Calculations on Hf4SiC2Sb (P-6m2, hexagonal) with r2SCAN yield an elastic constant (C11) of 231 GPa, an elastic constant (C12) of 113 GPa, an elastic constant (C13) of 122 GPa, an elastic constant (C33) of 281 GPa and an elastic constant (C44) of 122 GPa.
Calculations on ScFeCoB2 (I-4m2) with r2SCAN yield a colour CIELAB (L*) of 79, a colour CIELAB (a*) of 3, a colour CIELAB (b*) of 1 and a colour CIELAB (C*) of 3.
Calculations on TiMg3SrN4 (I4_1/a, tetragonal) with HSE06 yield a calculated least direct gap of 3.79 eV and a calculated band gap with spin-orbit coupling of 3.60 eV.
With r2SCAN+rVV10, we obtain for C7H12Cl3NO4 (P-1, triclinic) an electron mass (at 11° from the normal to the ac plane) of 4.4 m_e, an electron mass (at 9° from [10−1]) of 5.7 m_e and an electron mass (at 24° from the normal to the bc plane) of 9.6 m_e.
With r2SCAN+rVV10, we obtain for BeN2H6F2 (P2_1/c, monoclinic) a hole mass (along b) of 1.7 m_e, a hole mass (at 2° from the normal to the bc plane) of 9.1 m_e and a hole mass (at 2° from c) of 39 m_e.
Calculations on the I-42d MgGeAs2(110)/I-42d CdSiAs2(110) heterojunction with r2SCAN+rVV10 (remark: not checked against measurements) yield a valence offset (film less substrate) of -0.11 eV and a conduction offset (film less substrate) of 0.00 eV.
Calculations on InPd2La (P6_3/mmc, hexagonal) with r2SCAN yield an elastic constant (C11) of 144 GPa, an elastic constant (C12) of 81.5 GPa, an elastic constant (C13) of 60.9 GPa, an elastic constant (C33) of 112 GPa and an elastic constant (C44) of 28.8 GPa.
Calculations on a-Si0.52Sr0.31Ti0.11B0.06O1.66 with r2SCAN+rVV10 (remark: a learned potential made the glass) yield a density of 3.289 g/cm³, a Young's modulus of 65.662 GPa, a mean coordination of the cations of 5.026, a mean bond length of 2.077 Å and a formation energy of -3.137 eV/atom.
Calculations on a S vacancy defect in GeSiS3 (P2_1/c, monoclinic) (site 4e at 0.51 0.74 0.8, in the growth that favours it most) with r2SCAN+rVV10 with HSE06 band edges (remark: further charges may be stable) yield a formation energy with Fermi level at valence band top (charge +2) of -0.03 eV, a formation energy with Fermi level at valence band top (charge 0) of 2.07 eV, a formation energy with Fermi level at valence band top (charge -1) of 4.33 eV and a formation energy with Fermi level at valence band top (charge -2) of 6.45 eV.
Calculations on ZnPb2S3 (Cmcm, orthorhombic) with PET-MAD-S 1.6 (machine-learned potential) (remark: without LO-TO splitting) yield a highest zone-center phonon of 323 cm-1.
Calculations on C10H12O4 (P-1, triclinic) with r2SCAN+rVV10 yield a calculated least direct gap of 1.87 eV.
With r2SCAN+rVV10, we obtain for Bi4ZrScCa2 (P2/m, monoclinic) a states at the Fermi level of 0.26 per eV per atom.
In the lab, AuCsI4O12 (C2) shows a band gap of 2.6 eV. With HSE06, we obtain for AuCsI4O12 (P-1, triclinic) a calculated least direct gap of 3.48 eV, a calculated band gap with spin-orbit coupling of 3.47 eV and a calculated least direct gap with spin-orbit coupling of 3.52 eV.
With r2SCAN, we obtain for CuNdO3 (C2/m, monoclinic) a bulk modulus of 132 GPa.
Calculations on Fm-3m PbTe(111) on I4/mcm TlInSe2(100) with r2SCAN+rVV10 with HSE06 band edges yield a valence offset (film less substrate) of 1.34 eV and a conduction offset (film less substrate) of 0.775 eV.
With r2SCAN+rVV10 shifted to the HSE06 gap, we obtain for C12H12N2O8U (P-1, triclinic) a refractive index at 589 nm (at 20° from b) of 1.62, a refractive index at 589 nm (at 28° from a) of 1.87 and a refractive index at 589 nm (at 26° from c) of 1.95.